Calculated properties

Sn2Zr2K2O7 (P-3, trigonal)
functional: DFT-r2SCAN
net magnetic moment μ: 0.00 μB/atom

KAu2Bi (Cmcm)
functional: r2SCAN+rVV10
net magnetic moment μ: 0.00 μB/atom

MgBaGe (P4/nmm, tetragonal)
functional: DFT-PBE
calculated density: 4.45 g/cc
energy above the lowest-energy combination of other phases: -107 meV per atom
cohesive energy: 2.92 eV atom⁻¹
Fermi-level density of states: 0.096 per eV per atom
expt.: density = 4.56 g/cm³ (anti-PbFCl type, from cell volume, X-ray)

delafossite CuAlO2 (R-3m), -0.75% uniaxial strain along [11-20]
functional: DFT-PBEsol
wavenumber of the lowest-lying optical phonon at the Brillouin zone centre (negative if imaginary): 151.3 cm^-1
orientation-averaged phonon thermal conductivity at 300 K: 64.06 W/(m·K)
phonon thermal conductivity κph in the plane normal to c at 300 K: 58.74 W/(m·K)
lattice thermal conductivity parallel to c (300 K): 74.71 W/(m·K)
lattice thermal conductivity (κxx + κyy + κzz)/3 at 300 K with one isotope per element: 64.96 W/(m·K)
expt.: unstrained CuAlO2 (delafossite, R-3m): thermal conductivity = 3.5 W/(m K) (298 K, bulk material), thermal conductivity = 3.5 W/(m K) (298 K)

LaBr3 (R-3, rhombohedral)
functional: DFT-HSE06
calculated Eg^dir: 5.38 eV
expt.: LaBr3 (P63/m): band gap = 5.3 eV

Be3Ta (R-3m, rhombohedral)
functional: DFT-PBE
K0: 165 GPa

TaWGe2Si2 (P4mm, tetragonal)
functional: MACE-MPA-0 (machine-learned potential)
c44: 120.3 GPa
νH: 0.217
isotropic aggregate VP: 5.665 km/s
transverse elastic wave velocity in the polycrystal: 3.406 km/s
Debye temperature from elastic constants: 456.3 K

LiW2O6 (Immm)
functional: DFT-r2SCAN
calculated density: 7.59 g/cc
energy above the lowest-energy combination of other phases: 5 meV per atom
cohesive energy: 6.17 eV atom⁻¹
Fermi-level density of states: 0.16 per eV per atom

LiW6Ge (Pm-3)
functional: DFT-r2SCAN
calculated density: 16.31 g/cc
energy above the lowest-energy combination of other phases: 329 meV per atom
cohesive energy: 6.40 eV atom⁻¹
Fermi-level density of states: 0.27 per eV per atom

SnPdLu (Pnma, orthorhombic)
functional: DFT-r2SCAN
calculated density: 10.50 g/cc
energy above the lowest-energy combination of other phases: 18 meV per atom
cohesive energy: 4.80 eV atom⁻¹
Fermi-level density of states: 0.37 per eV per atom

Mn5O8 (Imm2, orthorhombic)
functional: r2SCAN+U
calculated density: 4.55 g/cc
energy above the lowest-energy combination of other phases: 65 meV per atom
expt.: Mn5O8 (monoclinic, C2/m): density = 4.85 g/cm³ (293 K)

LiMgTaO4 (Cmcm)
functional: DFT-r2SCAN
net magnetic moment μ: 0.00 μB/atom

B1 BaTe
functional: r2SCAN+rVV10
highest hole effective mass in any crystal direction: 0.64 mₑ
vertical energy spacing from the valence band edge to the next band below: 0.00 eV
smallest vertical gap to the next band up among states near the conduction band edge: 2.88 eV
minimum splitting between the top two valence bands near the VBM: 0.00 eV

In5CuSe8 (P-4, tetragonal)
functional: DFT-HSE06
calculated Eg^dir: 1.04 eV
expt.: In5CuSe8 (P-42m): band gap = 1.32 eV (film)

NbOBrI (C2, monoclinic), ultrathin sheet, 1 layer
functional: PBE+D3(BJ)
cleavage energy Ecl: 0.28 J/m^2

Al2In2P3As (P3m1, trigonal)
functional: GFN1-xTB (tight binding)
V/N: 23.8 Å3/atom